Calculated properties

| formula | space group | system | experiment | method | theoretical band gap [eV] |
|---|---|---|---|---|---|
| wurtz-kesterite Li<sub>2</sub>ZnSnSe<sub>4</sub> | - | - | band gap = 2.0 eV (monoclinic) | r2SCAN+rVV10 | 2.05 |
| CaFe<sub>2</sub>HgAs<sub>2</sub> | P4mm | - | - | DFT (r2SCAN) | 0.00 |
| CsVBr3 | P63/mmc | on the lattice of CsCdBr3 | - | DFT (LDA) | 0.43 |
| defect chalcopyrite CdIn<sub>2</sub>Te<sub>4</sub> | - | - | band gap = 1.27 eV (optical absorption) | HSEsol | 1.65 |
| chalcopyrite AgGaS2 | I-42d | - | band gap = 2.75 eV (298 K) | DFT (r2SCAN) | 1.36 |
| Co<sub>3</sub>MnO<sub>6</sub> | R3 | - | - | DFT (PBE) | 0.00 |
| RaThBr<sub>6</sub> | Cmme | - | - | r2SCAN+rVV10 | 3.59 |
| wurtzite BP | - | (11-20) biaxial strain, ε = +1.6% | unstrained BP (zinc blende, F-43m): band gap = 2.0 eV | PBE+rVV10L | 0.98 |